Computed values

orthorhombic Ni₂O(BO₃) [#62]
functional: r2SCAN+U
magnetization M: 0.00 μB per atom

cubic Ba₆CeO₈ [#225]
functional: r2SCAN meta-GGA
magnetization M: 0.00 μB per atom

CuCd2AuS4 [Cmmm]
functional: r2SCANh
magnetization M: 0.00 μB per atom

tetragonal ZrNbMn₂ [#123]
functional: r2SCAN+rVV10
magnetization M: 0.14 μB per atom

tetragonal RuZn₂ [#141]
functional: r2SCAN meta-GGA
magnetization M: 0.32 μB per atom

monoclinic GePN₃ [#4]
functional: r2SCAN meta-GGA
magnetization M: 0.00 μB per atom

tetragonal CrRhSn₂ [#118]
functional: r2SCAN meta-GGA
magnetization M: 0.00 μB per atom

monoclinic ScGeO₂(BO₃) [#14]
functional: r2SCAN+rVV10
magnetization M: 0.00 μB per atom

monoclinic CoSi₂N₂S₂ [#12], under 2 GPa
functional: HSEsol
magnetization M: 0.14 μB per atom

tetragonal FePd [#141]
functional: DFT (PBEsol)
magnetization M: 1.63 μB per atom
lab value: Fe0.5Pd0.5 (alloy, Fm-3m): saturation moment per atom 1.604 μB

orthorhombic Sc₄Sb₃Te [#65]
functional: r2SCAN meta-GGA
magnetization M: 0.00 μB per atom

CdMnSe2 [Pmm2]
functional: HSE06 hybrid DFT
remark: not the ground state
magnetization M: 1.25 μB per atom